Bi2Zn5Si4F36 [P-3] by DD-RSH-CAM → calculated band gap energy E$_g$ from DD-RSH-CAM 8.83 eV
zinc-blende AlAs [F-43m], +3% uniaxial strain along [001] by DFT-LDA → lowest zone-centre optic mode frequency (negative when imaginary) 356.1 cm⁻¹
InGaSe$_2$ [P$\bar{3}$m1], two-dimensional (2D) nanosheet, 1 layer by MACE-MPA-0+D3(BJ) (machine-learned potential) → cleaving energy 0.31 J m-2
cassiterite (stannic oxide), at 3 GPa by DFT-LDA → atomic volume 11.7 Å³ per atom [experiment: SnO2 (P42/mnm) at ambient pressure: volume 11.92 Å³/atom (diffraction)]
AgBi$_2$ [I4/mcm] by r2SCAN+rVV10 → atomic volume 26.1 Å³ per atom
NiCu9 [P-6m2], +1% uniaxial strain along [11-20] by EAM (force field) → energy difference ΔE with respect to the unstrained lattice 0.459 meV atom⁻¹, σ$_{uniaxial}$ (tensile > 0) 1.206 GPa
LaCuTeSe [Pmmn] by r²SCAN → crystallographic density D$_x$ 6.32 g/cc, energy of cohesion 4.50 eV atom⁻¹, D(E$_F$) 0.16 per eV per atom
K2MnCl4 [I4/mmm] by r2SCAN+U+rVV10 → net magnetization 0.00 μB per atom
MoS$_4$ (molybdenum tetrasulfide) [R$\bar{3}$] by r²SCAN → flat-surface absorptance averaged over the solar spectrum 69 %, visible light transmission (VLT) at 200 nm film thickness 3 %, second-highest principal plasma energy divided by the highest 1, reflectance at 555 nm 16 %, Q$_{LSP}$ (−ε′/ε″) at 555 nm 0.00, polarization-dependent reflectance difference (555 nm) 2 points
AgAlO$_2$ (silver aluminum oxide) [P6$_3$/mmc] by GGA-PBEsol → calculated energy band gap 1.53 eV [experiment: AgAlO2 (Pna21): band gap 2.95 eV (powder)]
L-antimony(III) oxyfluoride by r2SCAN+rVV10 → static k value 19.2
CdZnSe$_2$ [P$\bar{4}$m2] by GGA-PBE → atomic volume 26.4 Å³ per atom
Ga$_2$GeS$_4$ [P2] by r2SCAN+rVV10 → DOS effective mass of electrons m$_{de}$ 0.72 m0, electron effective mass in the lightest direction 0.31 m0, maximum directional electron effective mass 0.84 m0, interband spacing to the next-higher band at the electron band edge 0.73 eV, hole density-of-states effective mass 1.05 m0, hole effective mass in the lightest direction 0.31 m0
CsCl-type PdMg by EAM (force field) → stiffness matrix element C11 93.05 GPa, stiffness matrix element C12 102.1 GPa, stiffness matrix element C44 72.27 GPa
PbF2 [Fm-3m] by GGA-PBEsol (remark: doubtful) → overall Grueneisen parameter (T = 300 K) 2.722 [experiment: Grüneisen parameter 2.08 (fluorite, thermal expansion data)]
CsCl-type cesium bromide [Pm$\bar{3}$m], at 4 GPa by PET-OMAD-S (machine-learned potential) → longitudinal sound speed in the polycrystalline material 3.247 km/s, transverse elastic wave velocity in the polycrystal 1.780 km/s, Debye characteristic temperature from elastic data 185.7 K [experiment: CsBr (CsCl structure, Pm-3m) at ambient pressure: transverse speed of sound 1.393 km/s (polycrystal, derived from elastic constants and density, VRH average), Debye temperature 149.5 K (0 K, from elastic constants, low-temperature limit); CsBr (CsCl type, Pm-3m) at ambient pressure: longitudinal speed of sound 2.491 km/s (single crystal, 286 K, Hill average of single-crystal constants, ultrasonic pulse)]
K$_3$CoO$_3$Br [P6$_3$/m] by r2SCAN+U+rVV10 → formation energy from the elements -1.51 eV atom⁻¹
BaCl$_2$·2H$_2$O [P2$_1$/c] by HSE → calculated energy band gap 6.84 eV
TlAuO [Fmmm] by rev-vdW-DF2 → atomic volume 21.8 Å³ per atom
cubic aluminum antimonide, +3.6% shear strain between [001] and [110] by GGA-PBEsol → average nearest-neighbor distance ⟨d$_{NN}$⟩ 2.649 angstrom, shortest Sb nearest-neighbour distance 2.649 angstrom, d$_{max}$ from Sb to its first coordination shell 2.683 angstrom
Mg$_2$ZnP$_2$ [P3m1] by r²SCAN → crystallographic density D$_x$ 3.19 g/cc, energy above the convex hull of competing phases 15 meV atom⁻¹, energy of cohesion 2.97 eV atom⁻¹
HfSiC2 [P63mc], -0.75% biaxial strain in the (0001) plane by HSE06@PBE → calculated energy band gap 1.60 eV
KHCO$_2$ (potassium formate) [Cmcm] by r²SCAN → E$_{ST}$ (hole) 1.03 eV, STH level depth 2.62 eV
CuIr [P4/mmm] by GGA-PBEsol → formation energy from the elements 0.29 eV atom⁻¹
LiCo2FeS4 [C2] by r2SCANh → maximum atomic magnetic moment μ$_{max}$ 3.63 μ_B, magnetic polarization J 0.00 T
β-LiAg [Pm$\bar{3}$m] by GGA-PBEsol → density of states N(E) averaged over approximately E$_F$ ± 0.2 eV 0.298 states/eV per atom, ⟨v$_F$⟩ 10.11 10⁵ m/s, arithmetic mean of the Voigt and Reuss shear moduli 14.06 GPa, E$_{VRH}$ 38.63 GPa, stiffness matrix element C11 54.26 GPa, stiffness matrix element C12 49.34 GPa
CsTlF$_2$ [Fm$\bar{3}$m] by r2SCAN+rVV10 → net magnetization 0.00 μB per atom
RbAuTe [Pmma] by DD-r2SCANH with spin-orbit coupling → calculated energy band gap 1.93 eV
Ge$_2$SiC [P$\bar{4}$m2], -3% uniaxial strain along [001] by GFN1-xTB (tight binding) → density of states N(E) averaged over approximately E$_F$ ± 0.2 eV 0.086 states/eV per atom, energy difference ΔE with respect to the unstrained lattice 5.629 meV atom⁻¹, σ$_{uniaxial}$ (tensile > 0) -3.291 GPa
InGaN2 [P3m1], -1% biaxial strain in the (0001) plane by GFN1-xTB (tight binding) → energy difference ΔE with respect to the unstrained lattice 1.445 meV atom⁻¹, direction-averaged in-plane stress σ$_{ip}$ (positive for tension) -1.623 GPa
Ga$_2$AlP$_3$ (100) [I$\bar{4}$m2], 5.8 Å film by HSE06@PBE → calculated direct band gap 1.376 eV
Hf$_4$CN$_3$ [R$\bar{3}$m], pair: C N by a learned potential → lowest two-atom swap energy from a machine-learned potential (MLIP-relaxed cells, no DFT relaxation) -0.36 eV, energy above the parent crystal of the most favorable other chemical ordering, from a machine-learning interatomic potential in cells optimized by it and not by DFT (smallest cells, or any if clearly below the parent) -17 meV atom⁻¹